{"formula": "Pa2GeS", "sg": "I4_1/amd, no. 141", "xc": "r2SCAN meta-GGA", "net magnetic moment [μB/atom]": 0.00}
{"formula": "Be3Fe", "sg": "P4/mmm, no. 123", "case": "+1.6% uniaxial strain along [110], other dimensions held", "xc": "r2SCAN meta-GGA", "remark": "not the ground state", "density of states within about 0.4 eV of the Fermi level [states/eV per atom]": 0.342, "highest zone-centre vibration of the computed cell [cm⁻¹]": 605.8, "largest spin moment on one atom [μB]": 1.733, "energy relative to the unstrained cell [meV/atom]": 2.001, "uniaxial stress, positive in tension [GPa]": 4.640}
{"formula": "AgLaBaTe2Se", "sg": "Cmcm, no. 63", "xc": "HSE06 hybrid DFT", "theoretical least direct gap [eV]": 2.09, "theoretical band gap with spin-orbit coupling [eV]": 1.44, "theoretical least direct gap with spin-orbit coupling [eV]": 1.95}
{"formula": "Ga2ZnSe2S2", "sg": "C2, no. 5", "case": "n-type conduction", "xc": "r²SCAN+SOC", "Seebeck coefficient at 300 K (doping 1e+18 per cm³) [μV/K]": -295, "Seebeck coefficient at 300 K (doping 1e+19 per cm³) [μV/K]": -122, "Seebeck coefficient at 300 K (doping 1e+20 per cm³) [μV/K]": -36}
{"formula": "hexagonal CaTa4O11(11-20) deposited on cubic SiGe(110)", "xc": "r²SCAN+rVV10", "work of separation [J/m²]": 1.22, "shortest distance across [Å]": 1.66, "interface dipole [eV]": -0.57}
{"formula": "C7H7BrO2", "sg": "P21", "xc": "r²SCAN+rVV10 shifted to the HSE06 gap", "refractive index at long wavelengths": 1.70, "electronic permittivity": 2.88, "refractive index at 589 nm": 1.72, "birefringence at long wavelengths": 0.113, "birefringence at 589 nm": 0.123, "Abbe number": 43}
{"formula": "Y(0001)/1L MoSe2", "xc": "r²SCAN+rVV10 with HSE06 band edges", "remark": "this method failed a lab check: a barrier's change between two contacts, against spectra", "electron barrier [eV]": 0.715, "hole barrier [eV]": 1.09}
{"formula": "SnCoIn2", "sg": "P6_3/mmc, no. 194", "xc": "DFT-LDA", "remark": "doubtful: it includes the strain energy of another functional's geometry", "formation energy [eV/atom]": 0.21}
{"formula": "CaLaCu2Ge4", "sg": "Amm2", "xc": "r2SCAN meta-GGA", "plasma frequency [eV]": 4.03, "rms Fermi velocity [×10⁵ m/s]": 6.50, "resistivity times mean free path [×10⁻¹⁶ Ω m²]": 20.9, "lowest plasma frequency [eV]": 2.84, "highest plasma frequency [eV]": 4.54, "resistivity times mean free path along best axis [×10⁻¹⁶ Ω m²]": 17.2}
{"formula": "orthorhombic Sr2Ta2O7(010) deposited on orthorhombic Sr2Nb2O7(010)", "xc": "r²SCAN+rVV10", "work of separation [J/m²]": 1.28, "shortest distance across [Å]": 2.49, "interface dipole [eV]": -0.0617}
{"formula": "Ir7Y2B3", "sg": "P6/mmm, no. 191", "xc": "r2SCAN meta-GGA", "unscreened plasma energy of free electrons [eV]": 2.92, "lowest plasmon [eV]": 18.05, "sunlight absorbed by an opaque piece [%]": 43, "daylight through a 10 nm film [%]": 20, "width of hyperbolic range [eV]": 0.00, "mean interband ε2 from 800 to 2500 nm": 39}
{"formula": "La8IrPd2", "sg": "C2/m", "xc": "r2SCAN meta-GGA", "net magnetic moment [μB/atom]": 0.13}
{"formula": "VTi6Sb2", "sg": "P-62m, no. 189", "xc": "DFT (PBEsol)", "density of states within about 0.4 eV of the Fermi level [states/eV per atom]": 1.016}
{"formula": "ZnPdLaSi2", "sg": "I-4m2, no. 119", "xc": "r2SCAN meta-GGA", "resistivity times mean free path along worst axis [×10⁻¹⁶ Ω m²]": 20.4}
{"formula": "TmHo2Cs3Te6", "sg": "C2/m, no. 12", "xc": "r²SCAN+rVV10 shifted to the HSE06 gap", "remark": "4f levels left out", "theoretical onset above band gap [eV]": 0.96, "onset of direct absorption at 10 per μm [eV]": 2.95, "direct absorption at 589 nm [per μm]": 0.00, "efficiency of an ideal solar cell 0.5 μm thick by direct absorption [%]": 4.0}
{"formula": "CaGeO3", "sg": "I41/a", "case": "at 600 K", "xc": "r2SCAN meta-GGA", "cubic forces at classical thermal displacements percent of harmonic": 22, "four phonon percent of heat carrying phonons scattering": 9, "tunnelling percent of conductivity": 37}
{"formula": "Rh5Ge2As", "sg": "Pbam, no. 55", "xc": "r2SCAN meta-GGA", "plasma frequency [eV]": 2.25, "rms Fermi velocity [×10⁵ m/s]": 2.50, "resistivity times mean free path [×10⁻¹⁶ Ω m²]": 29.0, "lowest plasma frequency [eV]": 2.05, "highest plasma frequency [eV]": 2.52, "resistivity times mean free path along best axis [×10⁻¹⁶ Ω m²]": 22.5}
{"formula": "SbSe", "sg": "P-3m1, no. 164", "xc": "PET-OMat-S+D3(BJ) (machine-learned potential)", "lowest optical phonon at the zone centre (negative if imaginary) [cm⁻¹]": 20.01}
{"formula": "CsCl-type zirconium cobalt", "xc": "r²SCAN+SOC", "orbital moments (spins along a, Zr) [μB]": -0.008, "orbital moments (spins along a, Co) [μB]": 0.049}
{"formula": "Pd2BaPAs", "sg": "I4/mmm, no. 139", "case": "neutral P vacancy (VP), 30-atom cell", "xc": "DFT (PBEsol)", "density of states within about 0.4 eV of the Fermi level [states/eV per atom]": 0.445}
{"formula": "molysite (ferric chloride)", "sg": "R-3, no. 148", "case": "(0001) facet, terminated by 3 Cl over 2 Fe, from the bulk band edges", "xc": "HSE06 hybrid DFT", "surface electron affinity [eV]": 5.74}
{"formula": "RuLiRbCl6", "sg": "P312, no. 149", "xc": "HSE06 hybrid DFT", "theoretical band gap [eV]": 1.73}
{"formula": "amorphous Zn54In46 oxide", "xc": "r²SCAN+rVV10", "remark": "a learned potential made the glass", "density [g/cm³]": 6.27}
{"formula": "InMnNi2", "sg": "Fm-3m, no. 225", "xc": "r²SCAN+D4", "spin moment of Ni [μB]": 0.52, "spin moment of Mn [μB]": 3.83, "expt.": "ordered moment 0.34 μB (for Ni, 15 K, XMCD), ordered moment 3.7 μB (for Mn, 15 K, XMCD)"}